compound  symmetry  case  theory  remark  result  experiment
C4H20MnN4Te2  C2/c  -  r2SCAN+rVV10  -  theoretical band gap 1.5 eV  -
PdGaO2  R-3m  -  SevenNet-0 (machine-learned potential)  -  lowest optical phonon at the zone centre (negative if imaginary) 94.60 cm⁻¹  -
(0 0 1)-oriented CdIn2SiAs4 surface  I-42m  outermost layer half a layer of In, subsurface 2 As, from the bulk band edges  r2SCAN+rVV10  -  surface electron affinity 4.2 eV  -
Bi2CrO6  Aea2  -  DFT-r2SCAN  -  isochoric specific heat at 298 K 0.313 J/(g K)  -
amorphous 27.7In2O3-18.2Al2O3-27.7ZnO-26.3SnO2 (mol%)  -  -  r2SCAN+rVV10  a learned potential made the glass  density 5.850 g/cm³; Young's modulus 120.774 GPa; mean coordination of the cations 5.183; mean bond length 2.035 Å; formation energy -2.103 eV/atom  -
La2BiO2(101) (I4/mmm)/GaP(110) (F-43m) interface, fit 2  -  -  r2SCAN+rVV10 with HSE06 band edges  this method failed a lab check: a barrier's change between two metals on one substrate  electron barrier 0.735 eV; hole barrier 1.48 eV  -
ZrSn2Se4  Pbam  -  r2SCAN+rVV10  -  theoretical band gap 0.7 eV  -
RbLiZn2O3  P42/mnm  -  DFT-r2SCAN  -  volume 13 Å³/atom  volume = 13.08 Å³/atom (diffraction)
Ag2SO4  Fd-3m  -  DFT-r2SCAN  -  electron density of states mass 0.46 m_e; effective density of conduction states at 300 K 7.9e+18 per cm³; distance to the next conduction band 1.86 eV; hole mass 2.1 m_e; hole density of states mass 4.2 m_e; effective density of valence states at 300 K 2.1e+20 per cm³  -
Pd4As3Se5  R3  -  DFT-r2SCAN  -  field gradient Vzz (As) 14.6 ×10²¹ V/m²; field gradient's asymmetry (As) 0.12; quadrupole coupling size (As) 110 MHz; highest NQR line (As) 55.1 MHz  -
(1 1 -2)-oriented Ca2TeO5 surface  C2/c  outermost layer O, subsurface 2 O, from the bulk band edges  DFT-HSE06  -  surface electron affinity 3.5 eV  -
NpOBr  P4/nmm  -  r2SCAN+rVV10  -  sizes of spin moments (with spin-orbit coupling, Np) 3.23 μB  -